## Pd5ZnSe in #123
r2SCAN results
compression modulus: 152 GPa

## Mg3FeO4 in #140
r2SCAN+U results
compression modulus: 169 GPa
observed: Mg0.75Fe0.25O (alloy, Fm-3m): bulk modulus 160 GPa (300 K, spin-crossover EOS refit)

## Y2C3N6 in #12
PBEsol results
compression modulus: 109 GPa

## Sc2Zr2N3 in #12
r2SCAN results
compression modulus: 179 GPa

## ZrCuSn in P63mc
r2SCAN results
compression modulus: 112 GPa

## Mo6Ni3GaN2 in #4
r2SCAN results
compression modulus: 282 GPa

## K3Mn4Ta3O17 in #156
r2SCAN results
compression modulus: 193 GPa

## BiInCl6 in #148
PET-OMat-S+D3(BJ) (machine-learned potential) results
compression modulus: 28 GPa

## Mg3IrPd2Ga3 in #189
r2SCAN results
compression modulus: 108 GPa

## Sc3Zr4TaN8 in #166
r2SCAN results
compression modulus: 255 GPa

## CoRh2 in #8
r2SCAN results
compression modulus: 242 GPa

## SrNiCuGe2 in #119
r2SCAN results
compression modulus: 81 GPa